Computed values

Compound; Space group; System; Method; Remark; Result; experiment
triclinic Mn8Ca6Sr2O21; P1; -; r2SCAN+U; -; "nearest neighbours (Mn–O) 1.83 Å; nearest neighbours (Ca–O) 2.24 Å; nearest neighbours (Sr–O) 2.41 Å"; -
rhombohedral strontium nitride bromide; R-3m; -; r2SCAN; -; "field gradient Vzz (Sr) 3.06 ×10²¹ V/m²; field gradient's asymmetry (Sr) 0.00; quadrupole coupling size (Sr) 22.5 MHz; highest NQR line (Sr) 3.76 MHz; field gradient Vzz (N) 1.05 ×10²¹ V/m²; field gradient's asymmetry (N) 0.00"; -
amorphous Mg56Cu23P21 alloy; -; -; r2SCAN; a learned potential made the glass; "density 3.118 g/cm³; mean coordination 10.607; mean bond length 2.869 Å; formation energy -0.308 eV/atom"; -
Sr2PtCuGa4; Amm2; -; r2SCAN; -; states at Fermi level with spin-orbit coupling 0.41 per eV per atom; -
LiCeBi2; P4/nmm; -; r2SCAN+rVV10; -; volume 27 Å³ per atom; -
orthorhombic SnCd4Te5; Immm; cell parameters taken from Pb4SnTe5; HSE06; -; density of states within about 0.2 eV of the Fermi level 0.156 states/eV per atom; -
R-3m B13C2(01-12) on Pmc21 AlInN2(100) [wurtzite (11-20)]; -; -; r2SCAN+rVV10; this method failed a lab check: work of separation; work of separation 3.98 J/m²; -
hexagonal Bi2NiSc6; P-62m; -; r2SCAN; -; "magnetisation 0.24 T; spin polarisation at Fermi level 36 %"; -
MnCr2Se3S; Cm; -; r2SCAN; -; Curie Weiss temperature -94 K; -
ScP5; P21/m; -; HSE06; -; calculated band gap 0.8 eV; -
tetragonal Rh3NbGe2; P4/mmm; -; LDA; doubtful: it includes the strain energy of another functional's geometry; energy of formation -0.4 eV per atom; -
monoclinic Pt3Co; C2/m; -; r2SCAN; -; net moment 0.8 μB per atom; Co0.25Pt0.75 (Pm-3m): saturation moment per atom = 0.61 μB
monoclinic TbPr2Rb3S6; C2/m; -; r2SCAN+rVV10; 4f levels left out; "energy above hull 4 meV/atom; density 4.28 g/cm³"; -
orthorhombic VBeNaS3; Cmcm; -; HSE06; -; calculated least direct gap 1.81 eV; -
amorphous Ni67Ir14Si19 alloy; -; -; r2SCAN; a learned potential made the glass; "density 10.446 g/cm³; mean coordination 12.053; mean bond length 2.507 Å; formation energy -0.203 eV/atom"; -
tetragonal Pt4Ni5; I4/mmm; -; r2SCAN; -; "shear modulus 79.9 GPa; Young's modulus 214 GPa; Poisson ratio 0.34; density 15.3 g/cm³; hydrostatic bulk modulus 219 GPa; universal anisotropy index 0.43"; -
orthorhombic AuCuIn2; Amm2; -; MS-B86bl; -; density of states within about 0.2 eV of the Fermi level 0.336 states/eV per atom; -
rhombohedral ScGeBiTe4; R3m; 2D sheet, 1 monolayer; optB88-vdW; -; calculated band gap 1.0 eV; -
tetragonal Ga2AgMg2; P4/mbm; -; r2SCAN; -; "field gradient Vzz (Ga) -1.62 ×10²¹ V/m²; field gradient's asymmetry (Ga) 0.26; quadrupole coupling size (Ga) 6.71 MHz; highest NQR line (Ga) 3.40 MHz"; -
gittinsite (ZrCaSi2O7); -; electron transport; HSE06+SOC; -; "highest power factor over relaxation time (300 K) 8.8 ×10¹⁰ W/(m K² s); highest power factor over relaxation time (600 K) 14 ×10¹⁰ W/(m K² s); highest power factor over relaxation time (900 K) 16 ×10¹⁰ W/(m K² s)"; -
a-Ti33.33O66.67; -; Ti self-interstitial, mean of the individual site values; HSE06; "this method missed its lab check; a learned potential made the glass; only 1 of 6 sites gave a value"; "vertical level above valence band (charge +4 to +3) 3.81 eV; vertical level below conduction band (charge +4 to +3) 0.41 eV"; -
Pnma LaFeO3(100) on P-4m2 CdZnTe2(100) [zincblende (110)]; -; -; r2SCAN+rVV10; -; "work of separation 0.649 J/m²; shortest distance across 1.96 Å; interface dipole -0.629 eV"; -
tetragonal zinc tantalate; P4_2/mnm; Zn self-interstitial; r2SCAN with HSE06 band edges; further charges may be stable; "unpaired electrons (charge +2) 0.00; unpaired electrons (charge +1) 1"; -
half-Heusler InLiGe; F-43m; -; r2SCAN; -; "permittivity at 633 nm (ε1) 14; permittivity at 633 nm (ε2) 18"; -
BaVMnP2; I-4m2; -; rVV10; doubtful; lowest optical phonon at the zone centre (negative if imaginary) 93.07 cm⁻¹; -
monoclinic Ga2Al3Sb2As3; Cm; -; PBEsol; -; volume 25 Å³ per atom; -
monoclinic SrLaO4; Cm; -; r2SCAN; -; "effective density of valence states at 300 K 8.9e+19 per cm³; distance to the next valence band of its spin 0.29 eV; distance to the valence top of the other spin 0.22 eV"; -
AlPt3; Pm-3m; -; PBEsol; -; volume 15 Å³ per atom; -
orthorhombic MgBa4Ge2N6; Fddd; -; r2SCAN; -; energy of formation -0.8 eV per atom; -
zircon-type ZrSiO4; -; defect pair of O-site N and O-site F; r2SCAN; "the host may rearrange around F_O–N_O(-2); the host may rearrange around F_O(-1)"; binding energy (positive if they attract) (F_O(-1) + N_O(-1) → F_O–N_O(-2)) -0.18 eV; -
orthorhombic Ba2SiS; Cmcm; -; r2SCAN+rVV10; -; "states at the Fermi level per eV per atom of its element (Ba 5d) 0.34; states at the Fermi level per eV per atom of its element (Si 3p) 0.11; states at the Fermi level per eV per atom of its element (S 3p) 0.014"; -
rutile tin(IV) oxide; P4_2/mnm; defect pair of Sn-site In and Sn-site In; HSE06; another spin is within 0.1 eV; net spin moment (charge +1) 1 μB; -